Within r2SCAN, VS (space group Cmcm) is found to have a highest mode slope of 5.2 cm-1/GPa, a highest mode Gruneisen parameter of 1.41, a least Gruneisen parameter of modes from 50 cm-1 of 1.27 and a bulk modulus of 96 GPa.
Within r2SCAN, LaNi2Si2 (space group I4/mmm) is found to have a highest mode slope of 3.5 cm-1/GPa, a highest mode Gruneisen parameter of 1.28, a least Gruneisen parameter of modes from 50 cm-1 of 1.09 and a bulk modulus of 121 GPa.
AlCTi2 MAX phase (space group P63/mmc) was studied in r2SCAN, where its highest mode slope equals 4.1 cm-1/GPa, its highest mode Gruneisen parameter equals 0.93, its least Gruneisen parameter of modes from 50 cm-1 equals 0.81 and its bulk modulus equals 146 GPa. When it is measured, the bulk modulus is 144 GPa (polycrystal, ultrasonic speeds of sound).
Within r2SCAN, AgAlO8Se2 (space group C2/m) is found to have a highest mode slope of 4.9 cm-1/GPa, a highest mode Gruneisen parameter of 0.19, a least Gruneisen parameter of modes from 50 cm-1 of -2.4 and a bulk modulus of 37 GPa.
Bi2Se2Te (space group R3m) was studied in r2SCAN+rVV10, where its highest mode slope equals 2.5 cm-1/GPa, its highest mode Gruneisen parameter equals 0.40, its least Gruneisen parameter of modes from 50 cm-1 equals 0.2 and its bulk modulus equals 30 GPa.